DFT results

Ge5Si [I-4m2]; GGA-PBEsol; elastic stiffness c33: 121.9 GPa; elastic stiffness c44: 63.65 GPa; ν_H: 0.210; Vickers hardness (empirical model): 7.842 GPa; aggregate compressional wave velocity V_P: 5.394 km s⁻¹; aggregate shear-wave velocity V_S: 3.268 km s⁻¹
AlB2-type yttrium diboride [No. 191]; r2SCAN meta-GGA; elastic stiffness c33: 354.7 GPa; elastic stiffness c44: 168.0 GPa; polarization-averaged intraband plasma energy: 5.211 eV; Drude plasma frequency for light polarized in the basal plane: 5.403 eV; intraband plasma energy for polarisation parallel to the c axis: 4.803 eV; (ρλ)_avg over directions: 12.24 10⁻¹⁶ Ω m²
lutetium indium oxide (LuInO3) [No. 167]; GGA-PBEsol; elastic stiffness c33: 145.0 GPa; elastic stiffness c44: 54.42 GPa; ν_H: 0.331; aggregate compressional wave velocity V_P: 5.026 km s⁻¹; aggregate shear-wave velocity V_S: 2.524 km s⁻¹; Debye temperature Θ_D from the average sound velocity: 351.6 K
palladium zinc fluoride (PdZnF6) [No. 148]; GGA-PBEsol; elastic stiffness c33: 93.19 GPa; elastic stiffness c44: 44.06 GPa; ν_H: 0.219; aggregate compressional wave velocity V_P: 3.939 km s⁻¹; aggregate shear-wave velocity V_S: 2.362 km s⁻¹; Debye temperature Θ_D from the average sound velocity: 338.4 K
zircon-type yttrium orthoarsenate [No. 141]; GGA-PBEsol; elastic stiffness c33: 317.6 GPa; elastic stiffness c44: 61.45 GPa; ν_H: 0.318; aggregate compressional wave velocity V_P: 6.626 km s⁻¹; aggregate shear-wave velocity V_S: 3.421 km s⁻¹; Debye temperature Θ_D from the average sound velocity: 482.9 K
TiMoSiC [No. 186]; GGA-PBEsol; elastic stiffness c33: 334.2 GPa; elastic stiffness c44: 188.8 GPa; ν_H: 0.257; aggregate compressional wave velocity V_P: 7.802 km s⁻¹; aggregate shear-wave velocity V_S: 4.460 km s⁻¹; Debye temperature Θ_D from the average sound velocity: 636.2 K
theta-Al2Cu, pressure: 3 GPa; GGA-PBEsol; elastic stiffness c33: 214.3 GPa; elastic stiffness c44: 31.81 GPa; ν_H: 0.329; aggregate compressional wave velocity V_P: 6.319 km s⁻¹; aggregate shear-wave velocity V_S: 3.188 km s⁻¹; Debye temperature Θ_D from the average sound velocity: 440.4 K [measured: Al2Cu (I4/mcm) at ambient pressure: Poisson's ratio = 0.34, Debye temperature = 402 K (single crystal, from elastic constants, pulse-echo-overlap elastic constants at 4.2 K)]
ordered Sc0.5Ga0.5N [No. 166], +2% (0001) biaxial strain; GGA-PBEsol; elastic stiffness c33: 384.6 GPa; elastic stiffness c44: 79.96 GPa; E_strain: 12.47 meV per atom; average of the two in-plane principal stresses (tension taken as positive): 9.531 GPa; ν_H: 0.304; aggregate compressional wave velocity V_P: 7.390 km s⁻¹